PBEsol run on AlP [P42/mnm], +1.5% biaxial strain in the (100) plane finished: V/N = 21.6 Å^3/atom
r²SCAN with HSE06 band edges run on tetragonal Na2UF8 [No. 139], point defect V(Na) finished: E_CBM - E(0/1+) = 4.18 eV, E(1-/0) - E_VBM = 1.42 eV, E_CBM - E(1-/0) = 3.25 eV
r2SCAN run on tetragonal LiScF4 [No. 88] finished: density = 3.42 g/cc, decomposition energy (negative if stable) = -9 meV/atom, crystal binding energy relative to isolated atoms = 5.42 eV per atom
r2SCAN run on tetragonal ScVGe (001) [No. 129] finished: surface formation energy = 1.08 J m-2
DD-RSH-CAM run on open-framework Si (Si24) [No. 63] finished: theoretical lowest direct band-to-band transition energy minus band gap in DD-RSH-CAM = 0.07 eV
MS-PBEl run on orthorhombic SrAuIn [No. 62], +1.5% biaxial strain in the (001) plane finished: theoretical VBM–CBM gap = 0.00 eV
r²SCAN+rVV10 run on orthorhombic NaYUS4 [No. 74] finished: shortest U–S distance = 2.70 Å, shortest Na–S distance = 2.72 Å, shortest Y–S distance = 2.74 Å
r2SCAN run on orthorhombic YNi2In [No. 51] finished: formation energy from the elements = -0.47 eV per atom
r²SCAN+U run on triclinic BaLaCoNbO6 [No. 1] finished: formation energy from the elements = -3.01 eV per atom
HSE06 run on orthorhombic ScVO3 [No. 73] finished: theoretical VBM–CBM gap = 2.51 eV
r²SCAN+U+rVV10 run on rhombohedral Mn3GeCl8 [No. 166] finished: B/G ratio = 1.92, speed of longitudinal sound waves = 3.59 km s⁻¹, shear-wave speed cs = 1.99 km s⁻¹, vm = 2.22 km s⁻¹, θD = 230 K, κL,min = 0.51 W m-1 K-1
r²SCAN+rVV10 run on tetragonal Ta3Si2 [No. 127] finished: net spin moment = 0.00 Bohr magnetons per atom
r²SCAN+rVV10 run on marcasite-type OsP2 (001) finished: surface formation energy = 2.37 J m-2
PET-OMAD-S+D3(BJ) (machine-learned potential) run on CdI2-type HfS2, +1.5% shear strain between [1-100] and [11-20] finished: average lattice thermal conductivity at 300 K = 11.93 W m-1 K-1, lattice thermal conductivity perpendicular to the c axis at 300 K = 16.05 W m-1 K-1, lattice thermal conductivity κL along c at 300 K = 3.694 W m-1 K-1, mean κ_lat of the monoisotopic crystal at T = 300 K = 12.04 W m-1 K-1
r2SCAN run on tetragonal CrPt5 (101) [No. 123], 10.6 Å film finished: mean distance to the closest neighbouring atom = 2.642 Å, slab thickness d between the centres of the outermost atoms = 9.695 Å, minimum atomic pair distance r_min = 2.581 Å
r2SCAN run on monoclinic LaWBO6 [No. 4] finished: elastic stiffness C46 = -8.0 GPa
HSE06 run on tetragonal V5Ge3 [No. 140] finished: formation energy from the elements = -0.56 eV per atom [measured: formation enthalpy = -331.8 kJ/mol (tetragonal, 298 K)]
r2SCAN run on Sn2SeTe, freestanding sheet, +1.2% biaxial strain in its plane finished: E_vac − E_VBM = 4.36 eV
r²SCAN+rVV10 run on triclinic C23H16 [No. 2] finished: electron mass 8° off the [1−10] direction = 1.6 m0, electron mass 13° off the [110] direction = 5.9 m0, effective electron mass at 12° to the ab-plane normal = 14 m0
r2SCAN run on hexagonal close-packed Al (remark: metallic, and in good metals electrons carry most of the heat) finished: electronic part of the thermal conductivity at 300 K derived from the electrical resistivity via the W–F law = 300 W m-1 K-1, B/G ratio = 3.08, speed of longitudinal sound waves = 6.75 km s⁻¹, shear-wave speed cs = 3.21 km s⁻¹, vm = 3.61 km s⁻¹, θD = 427 K, κL,min = 1.2 W m-1 K-1 [measured: Al (Fm-3m): longitudinal speed of sound = 6.32 km/s (at 5 MHz), transverse speed of sound = 3.08 km/s (293 K, isotropic solid), mean speed of sound = 3.42 km/s (Debye average of CRC Handbook measured speeds); Al (fcc, Fm-3m): Debye temperature = 428 K]
r²SCAN+rVV10 run on Hf2Nb2TiC5 [R3m], Zr substituting for Ti, 1 in 4 finished: ΔE_sub = 0.09 eV
r2SCAN run on Ca2Cu2HfS5 [C2/m], at 300 K finished: grain-interior phonon thermal conductivity parallel to a at 100 nm grain size = 0.96 W m-1 K-1, b-axis κph within one 100 nm crystallite = 2.3 W m-1 K-1, lattice thermal conductivity along the c axis within a single 100 nm grain = 0.90 W m-1 K-1
HSE06 run on PtZnAg2 [P-6m2] finished: electronic DOS in a window of about ±0.2 eV centered on the Fermi energy = 0.245 states/eV per atom, average electron speed at the Fermi level = 10.28 10⁵ m/s
r²SCAN+rVV10 run on CdSnGeAsP [I41md] finished: bulk modulus K = 61 GPa
r2SCAN run on Ga3AlSb4 [P-43m], (310) surface finished: surface formation energy = 0.66 J m-2
PET-OMat-S (machine-learned potential) run on Hf2NbSn [P4/mmm] finished: softest optical mode frequency at q = 0 (negative if unstable) = 95.83 cm-1
r²SCAN+rVV10 run on monoclinic Cs3GaAs2 [No. 14] finished: energy above the convex hull = 0.0 meV/atom, crystal binding energy relative to isolated atoms = 2.57 eV per atom, density = 4.35 g/cc
r2SCAN run on CuNiS2 [P-4m2] finished: Curie-Weiss temperature θCW = -325 K
r²SCAN+rVV10 run on monoclinic Tl2BeCl4 [No. 11] finished: mean Tl Bader volume = 30.1 Å³, mean Be Bader volume = 1.8 Å³, mean Cl Bader volume = 29.8 Å³
r²SCAN+rVV10 run on monoclinic K2CdPuS4 [No. 10] finished: energy above the convex hull = 22 meV/atom, crystal binding energy relative to isolated atoms = 3.87 eV per atom, density = 4.67 g/cc, ΔHf (incl. SOC) = -1.483 eV per atom
r²SCAN+U run on trigonal CaMgNiF6 [No. 163] finished: μ_0M_s = 0.21 T
HSE06 with spin–orbit coupling run on BaCu2P4 [Fddd], electrons finished: Seebeck coefficient α for a doping density of 1e+18/cm³ at 900 K = -3 μV K⁻¹, Seebeck coefficient α for a doping density of 1e+19/cm³ at 900 K = -6 μV K⁻¹, Seebeck coefficient α for a doping density of 1e+20/cm³ at 900 K = -30 μV K⁻¹, Seebeck coefficient α for a doping density of 1e+21/cm³ at 900 K = -66 μV K⁻¹